First-principles data

Compound	Space group	Case	measured	Functional	Remark	Result
ZrN(100)/Na3Sb(0001) junction	-	-	-	r²SCAN+rVV10	-	shortest distance across 2.39 Å; interface dipole 0.43 eV
PbF4(001)/InP(110) junction, lattice match 2	-	-	-	r²SCAN+rVV10	-	work of separation 2.70 J/m²; shortest distance across 1.61 Å
GaAlO3	R3c	-	GaAlO3 (alloy, R-3c): band gap = 6.45 eV (film, XPS energy-loss onset)	DFT-HSE06	-	calculated band gap 5.9 eV
MnCr2TeO8	Cmmm	-	-	r²SCAN+U	-	energy above hull 36 meV/atom; density 5.65 g/cm³; formation energy with spin-orbit coupling -1.846 eV/atom
Ag2SiTe2Se	Cmc21	-	-	r²SCAN+rVV10 and r²SCAN	-	mean longitudinal polar phonon 22 meV
Na2CdRhF8	Cmmm	-	-	DFT-r2SCAN	-	field gradient Vzz (Na) 0.50 ×10²¹ V/m²; field gradient's asymmetry (Na) 0.90; quadrupole coupling size (Na) 1.27 MHz; highest NQR line (Na) 0.714 MHz; field gradient Vzz (Cd) -21.6 ×10²¹ V/m²; field gradient's asymmetry (Cd) 0.62
ZnInGaO4	R3m	Ge on In's site, in the growth that favours it most	-	r²SCAN with HSE06 band edges	-	formation energy with Fermi level at valence band top (charge +1) -2.18 eV; formation energy with Fermi level at valence band top (charge 0) 0.80 eV
ScMgPdCu	F-43m	-	-	DFT-r2SCAN	-	plasma frequency 6.44 eV; rms Fermi velocity 6.56 ×10⁵ m/s; resistivity times mean free path 8.29 ×10⁻¹⁶ Ω m²
SrLa2SnO	P4/mmm	-	-	r²SCAN+rVV10	metallic, and in good metals electrons carry most of the heat	bulk over shear modulus 1.76; longitudinal sound speed 4.30 km/s; transverse sound speed 2.45 km/s; mean sound speed 2.72 km/s; Debye temperature 274 K; minimum lattice thermal conductivity 0.58 W/(m K)
Zn2GeSiP4	I-4	Al substituting for Si	-	r²SCAN with HSE06 band edges	-	transition level above valence band (0/-1) 0.04 eV; transition level below conduction band (0/-1) 1.85 eV
ordered Zr0.5Ti0.5Te2	P2/m	[010]–[100] shear strain: +5.4%	-	r²SCAN+D3(BJ)	-	lowest optical phonon at the zone centre (negative if imaginary) 76.81 cm⁻¹
Bi2MgO4	C2/m	at T = 300 K	-	DFT-r2SCAN	-	frequency below which heat is carried (50%) 52 cm-1; frequency below which heat is carried (90%) 215 cm-1
MoO3	Pnma	mobile holes (h⁺)	-	HSE06 + spin-orbit coupling	-	highest power factor over relaxation time (300 K) 30 ×10¹⁰ W/(m K² s); highest power factor over relaxation time (600 K) 57 ×10¹⁰ W/(m K² s); highest power factor over relaxation time (900 K) 76 ×10¹⁰ W/(m K² s)
IrGe	Pnma	-	formation enthalpy = -66.21 kJ/mol (direct synthesis calorimetry)	PBE+D3	-	formation energy -0.3 eV per atom
BaNi2P4	Immm	-	-	HSE06 + spin-orbit coupling	-	undoped conductivity over relaxation time (c, 300 K) 180 ×10¹⁸ per Ω m s; undoped conductivity over relaxation time (c, 600 K) 190 ×10¹⁸ per Ω m s; undoped conductivity over relaxation time (c, 900 K) 190 ×10¹⁸ per Ω m s
Zn2TeO5	C2/c	-	-	DFT-r2SCAN	-	lattice thermal conductivity in its best direction at 300 K by the Boltzmann equation in r2SCAN 4.12 W/(m K); rise in the lattice thermal conductivity in r2SCAN at 300 K with one isotope of each element 0.6 %
Sc4C2P	Cmcm	-	-	DFT-r2SCAN	-	largest spin moment within a sphere 0.15 μB
LiPd(IO3)4	P-1	-	-	r²SCAN+rVV10	-	sizes of spin moments (with spin-orbit coupling, Pd) 0.56 μB
CuZnW2O8	P1	-	-	DFT-r2SCAN	-	elastic constant (C11) 211 GPa; elastic constant (C12) 119 GPa; elastic constant (C13) 95.5 GPa; elastic constant (C22) 293 GPa; elastic constant (C23) 117 GPa; elastic constant (C33) 183 GPa
UCuP2	I4/mmm	-	UCuP2 (tetragonal): density = 9.01 g/cm³	DFT-r2SCAN	-	density 8.86 g/cm³
BaCu3	P63/mmc	-	-	DFT-r2SCAN	-	permittivity at 633 nm (ε1) -6.8; permittivity at 633 nm (ε2) 8.2
SrCa2Ni2	C2/c	-	-	DFT-r2SCAN	-	volume 28 Å³ per atom
Sr2ZnAs2	Cmc21	-	-	r²SCAN + spin-orbit coupling	The undoped crystal's own electrons and holes change the coefficient by 10 μV/K or more up to 10¹⁸ per cm³ at 900 K, and the second set's often at heavier doping and lower temperature too. Those values hang on the gap, and on giving electrons and holes the same relaxation time. r2SCAN usually makes a gap too narrow. HSE06 gives these bands a gap of 1.12 eV	undoped Seebeck coefficient (600 K) -331 μV/K; undoped Seebeck coefficient (900 K) -230 μV/K
Sc5MnCu4	P4/mmm	(110) surface plane, thickness t = 6.7 Å	-	DFT-HSE06	doubtful	magnetic moment 0.3 μB per atom
CsSrMnCl6	C2	-	-	r²SCAN+U+rVV10	-	magnetic moment 0.4 μB per atom
ScInO2Cl2	Pmm2	-	-	r²SCAN+rVV10	-	quadrupole coupling size (In) 115 MHz; highest NQR line (In) 18.6 MHz
TaS2(0001)/cubic CdSe(111)A junction, lattice match 2	-	-	-	r²SCAN+rVV10	-	shortest distance across 2.13 Å
Nb2MnAl5	P4/nmm	non-spin-polarized	-	DFT-r2SCAN	-	formation energy -0.2 eV per atom
Sc3N	I4/mmm	-	-	DFT-r2SCAN	the magnetic order is undecided	magnetic moment 0.4 μB per atom
Na4PtSc3O8	C2/m	-	-	r²SCAN shifted to the HSE06 gap	-	calculated onset above band gap 0.06 eV; onset of direct absorption at 10 per μm 2.55 eV; direct absorption at 589 nm 0.00 per μm; efficiency of an ideal solar cell 0.5 μm thick by direct absorption 7.6 %
Ta2Se3(10-1)/Sr2PdO3(001) junction	-	-	-	r²SCAN+rVV10	-	shortest distance across 3.07 Å; interface dipole 1.57 eV
BaCaAg2P2	P-3m1	-	-	DFT-r2SCAN	-	rms displacement at 298 K (Ba, c) 0.097 Å; rms displacement at 298 K (Ba, perpendicular to c) 0.098 Å; rms displacement at 298 K (Ca, c) 0.098 Å; rms displacement at 298 K (Ca, perpendicular to c) 0.110 Å; rms displacement at 298 K (Ag, c) 0.124 Å; rms displacement at 298 K (Ag, perpendicular to c) 0.100 Å